Task: estimate the r2SCAN meta-GGA result for Mg$_{14}$ZrBi (#187).
Answer: real permittivity ε′ at 633 nm -19 and optical dielectric constant (imaginary part, 633 nm) 25

Task: estimate the r2SCAN meta-GGA result for dilute-limit W incorporation in theta-CuAl$_{2}$ (remark: it replaces Al).
Answer: dissolution enthalpy under solute-saturated conditions 2.32 eV and volume change -2.3 Å³ per solute atom

Experiment gives In2O3 (Ia-3) an optical gap of 3.7 eV (roughly, the onset of strong absorption, above a weak onset, at an unstated temperature).
Task: estimate the HSE06 hybrid DFT result for In$_{2}$O$_{3}$ (#194).
Answer: theoretical E$_{gap}$ 2.17 eV

Task: estimate the r2SCAN meta-GGA result for a (116) slab of HfGa2-type TiAl$_{2}$.
Answer: specific surface energy 1.63 J m⁻²

Task: estimate the r²SCAN+rVV10 result for La$_{22.2}$Sr$_{22.2}$O$_{55.6}$ glass (remark: a learned potential made the glass).
Answer: harmonic specific heat at 100 K 0.203 J g⁻¹ K⁻¹, harmonic specific heat at 150 K 0.277 J g⁻¹ K⁻¹, harmonic specific heat at 200 K 0.323 J g⁻¹ K⁻¹, harmonic specific heat at 250 K 0.351 J g⁻¹ K⁻¹, harmonic specific heat at room temperature 0.369 J g⁻¹ K⁻¹ and harmonic specific heat at 400 K 0.390 J g⁻¹ K⁻¹

Task: estimate the DFT-LDA result for Al$_{3}$Ru$_{2}$ (#164).
Answer: DOS within ~0.2 eV of E$_{F}$ 0.369 states/eV per atom

Q: What does r2SCAN meta-GGA give for Sr$_{2}$NiScPO$_{3}$ (#129)?
A: The reflectivity at 450 nm is 14 %, the reflectivity at 550 nm is 19 %, the reflectivity at 633 nm is 19 % and the reflectivity at 650 nm is 21 %.

Task: estimate the DFT-LDA result for CaAg2Zn2 (I4/mmm).
Answer: DOS within ~0.4 eV of E$_{F}$ 0.435 states/eV per atom

Q: What does PET-MAD-S 1.6 (machine-learned potential) give for Cs$_{2}$CdCl$_{3}$I (#107)?
A: The enthalpy of formation is -1.84 eV per atom.

Task: estimate the r2SCAN meta-GGA result for AcNi$_{3}$Cu$_{2}$ (#191).
Answer: theoretical E$_{gap}$ 0.00 eV

Q: What does r2SCAN meta-GGA give for Ta3GeB2 (P63/mmc)?
A: The B quadrupolar coupling constant C$_{Q}$ (absolute value) is 0.068 MHz and the highest zero-field quadrupole resonance frequency of the B nuclei is 0.034 MHz.

Q: What does r2SCAN meta-GGA give for LiCoC$_{4}$O$_{4}$ (#119)?
A: The average volume per atom is 13.2 Å3/atom.

Q: What does r²SCAN+U give for CaCoO$_{3}$ (#11)?
A: The average QTAIM charge of Ca is 1.57 e, the average QTAIM charge of Co is 1.65 e and the average QTAIM charge of O is -1.07 e.

Q: What does r2SCAN meta-GGA give for CaCuZn$_{6}$ (#123)?
A: The average QTAIM atomic volume of Ca is 14.5 Å^3, the average QTAIM atomic volume of Cu is 14.9 Å^3 and the average QTAIM atomic volume of Zn is 18.1 Å^3.

Q: What does WC give for ordered Hf$_{2.5}$Zr$_{0.5}$Se$_{4}$ (#1) (+0.5% uniaxial strain along [001])?
A: The DOS within ~0.4 eV of E$_{F}$ is 0.508 states/eV per atom.

Q: What does DFT (PBEsol) give for Sc$_{6}$ZnS$_{2}$ (#174)?
A: The average volume per atom is 18.3 Å3/atom.

Q: What does r²SCAN+U give for CuCoF$_{5}$ (#15)?
A: The elastic tensor component C$_{44}$ is 8.8 GPa, the elastic tensor component C$_{55}$ is 28.3 GPa, the elastic tensor component C$_{66}$ is 21.4 GPa, the elastic tensor component C$_{15}$ is -7.1 GPa, the elastic tensor component C$_{25}$ is 22.1 GPa and the elastic tensor component C$_{35}$ is -8.4 GPa.

Task: estimate the r²SCAN with HSE06 band edges result for a nitrogen-on-aluminum antisite defect in β-Ca$_{3}$Al$_{2}$N$_{4}$.
Answer: (−2/−3) charge transition level above the VBM 2.67 eV and (−2/−3) charge transition level below the CBM 1.07 eV

Q: What does r²SCAN+U give for Ca$_{2}$V(PO$_{4}$)(P$_{2}$O$_{7}$) (#14)?
A: The conduction-band effective mass along c is 22 m0.

Task: estimate the DFT (PBEsol) result for Cu$_{5}$In (#187).
Answer: enthalpy of formation 0.22 eV per atom

Q: What does r2SCAN meta-GGA give for U$_{3}$Ru$_{4}$Al$_{12}$ (#194)?
A: The maximum spin moment within an atomic sphere is 2.20 Bohr magnetons, the splitting between spin-up and spin-down bands averaged over the top 1 eV of filled states is 0.018 eV and the mean spin-splitting energy over the first 1 eV of the unoccupied bands is 0.020 eV.

Q: What does r2SCAN meta-GGA give for SrIrSn$_{5}$ (#123)?
A: The Im ε$_{inter}$ at ħω = 0.5 eV is 70, the Im ε$_{inter}$ at ħω = 0.75 eV is 55, the Im ε$_{inter}$ at ħω = 1 eV is 47, the Im ε$_{inter}$ at ħω = 1.25 eV is 36, the Im ε$_{inter}$ at ħω = 1.5 eV is 29 and the Im ε$_{inter}$ at ħω = 2 eV is 25.

Task: estimate the r²SCAN with HSE06 band edges result for a zinc-on-sulfur antisite defect in Mg$_{2}$ZnS$_{3}$ (#9) (site 4a at 0.38 0.08 0.13) (remark: further charges may be stable).
Answer: (+4/+2) charge transition level below the CBM 3.50 eV, (+2/+1) charge transition level above the VBM 2.14 eV, (+2/+1) charge transition level below the CBM 1.95 eV, (+1/0) charge transition level above the VBM 2.50 eV and (+1/0) charge transition level below the CBM 1.59 eV

Q: What does r²SCAN+rVV10 give for GeS glass (atomic ratio Ge:S = 26:74) (remark: a learned potential made the glass)?
A: The average Z*(Ge) is 2.42 e and the average Z*(S) is -0.85 e.